{"compound": "InGaB2As4", "space_group": "Amm2", "method": "r2SCAN", "remark": "doubtful: the gap is so narrow that the bands may be inverted", "electron effective mass [m0]": 0.23}
{"compound": "Rb2Cd3Br8", "space_group": "C2/m", "method": "r2SCAN+rVV10 shifted to the HSE06 gap", "E_onset (direct absorption, α = 1/μm) [eV]": 4.38, "calculated energy difference ΔE (absorption onset minus band gap) [eV]": 0.23, "E_onset (direct absorption, α = 10/μm) [eV]": 5.11, "direct absorption coefficient at 589 nm [per μm]": 0.00, "theoretical maximum power conversion efficiency of a 0.5 μm thick solar cell from direct absorption [%]": 0.0}
{"compound": "InGaAl3P5", "space_group": "Imm2", "system": "(0 1 0) slab, t_film = 7.8 Å", "method": "MACE-MPA-0+D3(BJ) (machine-learned potential)", "surface formation energy [J/m²]": 0.98}
{"compound": "B2PAs", "space_group": "R3m", "method": "MACE-MPA-0 (machine-learned potential)", "mean atomic volume [A^3/atom]": 12.7}
{"compound": "Sc4MgCu", "space_group": "P4/mmm", "method": "r2SCAN", "reflectivity (450 nm) [%]": 49, "reflectivity (550 nm) [%]": 54, "reflectivity (633 nm) [%]": 52, "reflectivity (650 nm) [%]": 51}
{"compound": "ordered In0.5Ga0.5N", "space_group": "Pmn21", "measured": "In0.5Ga0.5N (alloy, wurtzite, P63mc): band gap = 1.75 eV (film, 295 K, optical absorption)", "method": "r2SCAN+SOC", "calculated electronic band gap [eV]": 0.79}
{"compound": "Tl2HgSnI4", "space_group": "C2/m", "method": "r2SCAN+rVV10", "mean atomic volume [A^3/atom]": 37.7}
{"compound": "PtAsP", "space_group": "P213", "method": "HSE06+SOC", "undoped Seebeck coefficient at 600 K [μV K⁻¹]": 124, "undoped Seebeck coefficient at 900 K [μV K⁻¹]": 199}
{"compound": "VWAs4", "space_group": "Cm", "method": "r2SCAN+SOC", "μ_orb of V (spins ∥ b) [Bohr magnetons]": -0.022, "μ_orb of W (spins ∥ b) [Bohr magnetons]": -0.020, "orbital moment of V with magnetisation in the [0.73 0 1] direction [Bohr magnetons]": -0.023}
{"compound": "Na9FeMo6O24", "space_group": "R-3", "method": "r2SCAN+U", "magnetic moment [μB per atom]": 0.12}
{"compound": "InGaAl3As5", "space_group": "R3m", "system": "on the lattice of InGaAl3P5", "method": "r2SCAN", "average nearest-neighbour interatomic distance [angstrom]": 2.385, "average As-site bond length (4 nearest neighbors) [angstrom]": 2.409}
{"compound": "R-3m Bi2Se3(0001)/F-43m ZnSe(111)A junction", "method": "r2SCAN+rVV10", "separation work [J/m²]": 0.37, "shortest interatomic distance across the interface [angstrom]": 2.87, "interfacial dipole energy [eV]": -0.47}
{"compound": "BaNiIrP2", "space_group": "I-4m2", "method": "r2SCAN", "ε_2 at 3 eV excluding the intraband (Drude) term": 9.1, "ε_2 at 5 eV excluding the intraband (Drude) term": 6.2}
{"compound": "TiPtBi", "space_group": "R-3m", "method": "r2SCAN+rVV10", "DOS at the Fermi level (SOC included) [per eV per atom]": 0.60}
{"compound": "V2NS", "space_group": "P63/mmc", "method": "r2SCAN", "formation energy per atom [eV per atom]": -1.15}
{"compound": "Cu2In2SeSTe2", "space_group": "C2", "method": "r2SCAN", "lowest optical phonon frequency at Γ (imaginary shown as negative) [cm⁻¹]": 55.89}